DFT results

We ran DFT (PBEsol) on TaAlN2 [P3m1] and found that its formation energy is -0.96 eV/atom. We ran r2SCAN+rVV10 on Ba1 Cs1 P7 [P2<sub>1</sub>/m, no. 11] and found that its net magnetic moment is 0.00 μB/atom. When Mg2 Sb2 Sr1 [P-3m1, no. 164] (-1% biaxial strain in the (0001) plane) is calculated with DFT (PBEsol), the lowest optical phonon at the zone centre (negative if imaginary) is 75.42 cm⁻¹, the mean lattice thermal conductivity at 300 K is 6.602 W/(m K), the lattice thermal conductivity across the c axis at 300 K is 6.568 W/(m K), the lattice thermal conductivity along the c axis at 300 K is 6.671 W/(m K) and the mean lattice thermal conductivity at 300 K with a single isotope of each element is 6.704 W/(m K). When ThOTe (thorium oxytelluride) [P4/nmm, no. 129] is calculated with DFT (PBE), the volume is 22.0 Å³/atom. When ThOTe (P4/nmm) is measured, the volume is 21.47 Å³/atom (diffraction). When Ac1 La1 Mo2 N6 [Pm, no. 6] is calculated with r2SCAN+D4, the density is 8.01 g/cm³. We ran PBE+rVV10L on N2 Nb1 Ta1 [Pmm2, no. 25] and found that its computed band gap is 0.00 eV. When C1 Si1 V1 Zr1 [P4/mmm, no. 123] is calculated with r2SCAN meta-GGA, the formation energy is -0.21 eV/atom. We ran MACE-MPA-0 (machine-learned potential) on RuNi2Si6 [P-3m1] and found that its volume is 14.0 Å³/atom.